Compound; Space group; System; Method; Remark; Calculated bandgap energy [eV]; experimental value
Zn3SeTe2; C222; -; revPBE; -; 1.23; -
rock-salt MgTe; -; -; HSE06@PBE; -; 1.09; MgTe (F-43m): band gap = 3.5 eV (quoted in the Experimental column of Table 1)
TiRh; Pnma, #62; -; r2SCAN meta-GGA; -; 0.00; TiRh (phase not stated): band gap = 0 eV (a metal, no gap)
In₃NP₂; Imm2, #44; -; GGA-PBE; -; 0.00; -
KAuBi; P6₃/mmc, #194; -; HSE06 hybrid DFT; -; 0.00; -
Sr₂BiSbO₆; P2₁/c, #14; -; HSE06 hybrid DFT; -; 3.22; -
spinel MgV₂O₄; -; -; HSE06 hybrid DFT; not the ground state; 0.00; -
Ra₂SbTe₂F₃; Aem2, #39; -; rev-vdW-DF2; -; 0.46; -
Ba2AcNbO6; Fm-3m; -; HSE06 hybrid DFT; -; 4.52; -
Pb₃Ta₄O₁₃; R3m, #160; -; r2SCAN+rVV10; -; 3.38; -
SnP₂S₆; R3, #146; -; HSE06 hybrid DFT; -; 2.02; band gap = 2.3 eV (layered rhombohedral R3, single crystal, UV-Vis-NIR transmission)
NaTaSeS; P3m1, #156; -; HSE06 hybrid DFT; -; 0.82; -
LiH2Cl3; C2/c; -; HSE06 hybrid DFT; -; 7.19; -
Bi₂O₂S; I4/mmm, #139; -; HSE06 hybrid DFT; -; 1.55; -
tetragonal CsO2; I4/mmm; -; GGA-PBEsol; -; 0.00; -
Zr(SeO₃)F₂; Pnma, #62; -; r2SCAN meta-GGA; -; 4.75; -
LiBiO₃; R3̄, #148; constrained to the LiNbO₃ lattice; GGA-PBE; -; 1.47; unstrained LiBiO3 (Pccn): band gap = 1.63 eV
AlSb; -; -; GW (G₀W₀@PBE); -; 1.70; band gap = 1.6 eV (sphalerite, 298 K)
As2O3; P21; -; r2SCAN+D4; -; 3.83; As2O3 (phase not stated): band gap = 4.0 eV (approximate value)
Gd₂NCl₂; P3̄m1, #164; -; r2SCAN+rVV10; -; 0.00; -
Zn₂SeBr₂; P4̄m2, #115; -; HSE06+D3; -; 3.30; -
ScInN₂; R3̄m, #166; (112̄0) surface plane, thickness t = 4.9 Å; DFT-LDA; -; 0.00; -
Cs₂TaSbO₆; Imma, #74; -; HSE06 hybrid DFT; -; 3.89; -
In₃BN₄; P3m1, #156; -; DFT-LDA; -; 0.28; -
wurtzite MgSe; P6₃mc, #186; biaxially strained by +1% in the (0001) plane; PW91; -; 2.53; unstrained MgSe (zincblende, F-43m): band gap = 4.0 eV
half-Heusler TiIrAs; -; -; r2SCAN+rVV10; -; 1.18; -
Ga₄GeS₄; I4̄, #82; -; r2SCAN+rVV10; -; 2.35; -
KAlO₂; Fd3̄m, #227; -; PBE+SOC; -; 3.04; -
ZnSe; -; -2.4% [001] uniaxial strain; DFT-LDA; -; 1.06; unstrained ZnSe (F-43m): band gap = 2.67 eV (300 K, direct)
Cd₂HgS₃; I4̄m2, #119; -; GGA-PBEsol; -; 0.44; -
CuPd; Pm3̄m, #221; constrained to the BePd lattice; r2SCAN meta-GGA; -; 0.00; -
MgAl; Fd3̄m, #227; -; RPBE+SOC; -; 0.00; MgAl (phase not stated): band gap = 0 eV (metallic, no gap)